DFT results

Calculations on Ta3BN2 [Immm, #71] (temperature: 300) with PET-MAD, anharmonic (SCPH), at 300 K, on a structure that the potential relaxed and DFT didn't yield a volume at 300 K from SCPH with a machine-learned potential of 11.26 A^3/atom and a S_vib (300 K, SCPH, MLIP) of 142.8 J/(mol K).
Calculations on TaMoGaC [P-3m1] with r2SCAN yield a hull distance of 83 meV per atom, a cohesive energy of 6.36 eV atom⁻¹, a DOS at E_F of 0.43 per eV per atom, a band-structure Sommerfeld coefficient γ_band of 4.08 mJ/(mol K²), a mass per unit volume of 10.86 g/cm3 and a SOC-corrected formation energy of -0.354 eV atom⁻¹.
Calculations on Bi2Te [P-3m1] with r2SCAN+rVV10 yield a vibrational entropy at 50 K of 38.7 J/(mol K), a vibrational entropy at 100 K of 79.8 J/(mol K), a vibrational entropy at 200 K of 128.7 J/(mol K), a vibrational entropy at 298 K of 157.8 J/(mol K), a vibrational entropy at 600 K of 209.7 J/(mol K) and a vibrational entropy at 1000 K of 248.1 J/(mol K). Measurements on it find a standard entropy of 173 J/(mol K) (powder, 298 K, EMF of concentration cells).
With PBEsol+DMFT, we obtain for ZrTaFe7 [Cm] a linear specific heat coefficient γ of 135.36 mJ/(mol K²).
Calculations on Ca2Cr2N3 [C2/m, #12] with r2SCAN yield a hull distance of 102 meV per atom, a cohesive energy of 4.53 eV atom⁻¹, a DOS at E_F of 0.13 per eV per atom, a band-structure Sommerfeld coefficient γ_band of 2.10 mJ/(mol K²) and a mass per unit volume of 4.05 g/cm3.
With PBEsol+DMFT, we obtain for TaWMo2Co12 [P-6m2, #187] (biaxially strained by -2% in the (0001) plane) a linear specific heat coefficient γ of 74.62 mJ/(mol K²).
With r2SCAN+DMFT at 600 K with a fixed double counting, we obtain for CrFe2NiB4 [Pmma, #51] (double counting: fixed, bands: r2scan, kelvin: 600) a relative DMFT spectral weight of the magnetic ions at the poorer gap edge (taken as 0 for no gap or a gap set by a wide band) of 0.00 % and an electronic heat capacity coefficient by DMFT of 68.8 mJ/(mol K²).
Calculations on HfTaCu2Si4 [P4mm, #99] with r2SCAN yield a hull distance of 9 meV per atom, a cohesive energy of 5.52 eV atom⁻¹, a DOS at E_F of 0.15 per eV per atom, a band-structure Sommerfeld coefficient γ_band of 2.88 mJ/(mol K²), a mass per unit volume of 8.61 g/cm3 and a SOC-corrected formation energy of -0.421 eV atom⁻¹.